Y$_{3}$Mg$_{3}$RhCuZn (P$\bar{6}$)
functional: DFT-r2SCAN
convex hull distance ΔE$_{hull}$: 0.0 meV per atom
atomization energy per atom: 3.55 eV/atom
Fermi-level density of states: 0.82 per eV per atom
bare linear specific-heat coefficient γ$_{b}$: 17.46 mJ/(mol K²)
mass density: 4.89 g/cm³

Zr$_{3}$Co (Cmcm)
functional: DFT-r2SCAN
convex hull distance ΔE$_{hull}$: 24 meV per atom
atomization energy per atom: 5.58 eV/atom
Fermi-level density of states: 0.98 per eV per atom
bare linear specific-heat coefficient γ$_{b}$: 9.28 mJ/(mol K²)
mass density: 6.93 g/cm³
experiment: density = 7.07 g/cm³ (PuBr3 (BRe3) type)

SnBi$_{3}$ (Pmmn)
functional: r2SCAN+rVV10
convex hull distance ΔE$_{hull}$: 61 meV per atom
atomization energy per atom: 2.72 eV/atom
Fermi-level density of states: 0.42 per eV per atom
bare linear specific-heat coefficient γ$_{b}$: 3.96 mJ/(mol K²)
mass density: 9.26 g/cm³
DFT+SOC formation energy: 0.078 eV/atom

BaCuZnAl (R3m)
functional: DFT-r2SCAN
convex hull distance ΔE$_{hull}$: 17 meV per atom
atomization energy per atom: 3.00 eV/atom
Fermi-level density of states: 0.54 per eV per atom
bare linear specific-heat coefficient γ$_{b}$: 5.08 mJ/(mol K²)
mass density: 5.07 g/cm³

Y6Co2Sb (Immm)
functional: DFT-r2SCAN
convex hull distance ΔE$_{hull}$: 56 meV per atom
atomization energy per atom: 4.41 eV/atom
Fermi-level density of states: 0.55 per eV per atom
bare linear specific-heat coefficient γ$_{b}$: 11.70 mJ/(mol K²)
mass density: 5.54 g/cm³
DFT+SOC formation energy: -0.331 eV/atom

NiPt (Cmcm)
functional: DFT-r2SCAN
convex hull distance ΔE$_{hull}$: 93 meV per atom
atomization energy per atom: 5.21 eV/atom
Fermi-level density of states: 0.99 per eV per atom
bare linear specific-heat coefficient γ$_{b}$: 4.66 mJ/(mol K²)
mass density: 15.84 g/cm³
DFT+SOC formation energy: -0.028 eV/atom
experiment: NiPt (P4/mmm): formation enthalpy = -19 kJ/mol, or -0.096 eV/atom (298 K, calorimetry); Pt0.5Ni0.5 (alloy, disordered fcc, Fm-3m): Sommerfeld coefficient = 12.81 mJ/(mol K²) (polycrystal, disordered, low-temperature specific heat)

Ca$_{2}$Rh$_{4}$ZnSb$_{3}$ (P$\bar{4}$m2)
functional: DFT-r2SCAN
convex hull distance ΔE$_{hull}$: 38 meV per atom
atomization energy per atom: 4.24 eV/atom
Fermi-level density of states: 0.52 per eV per atom
bare linear specific-heat coefficient γ$_{b}$: 12.2 mJ/(mol K²)
mass density: 7.58 g/cm³
DFT+SOC formation energy: -0.732 eV/atom

TaCo$_{2}$Ir (I$\bar{4}$m2)
functional: DFT-r2SCAN
convex hull distance ΔE$_{hull}$: 53 meV per atom
atomization energy per atom: 6.41 eV/atom
Fermi-level density of states: 0.77 per eV per atom
bare linear specific-heat coefficient γ$_{b}$: 7.28 mJ/(mol K²)
mass density: 15.32 g/cm³
DFT+SOC formation energy: -0.281 eV/atom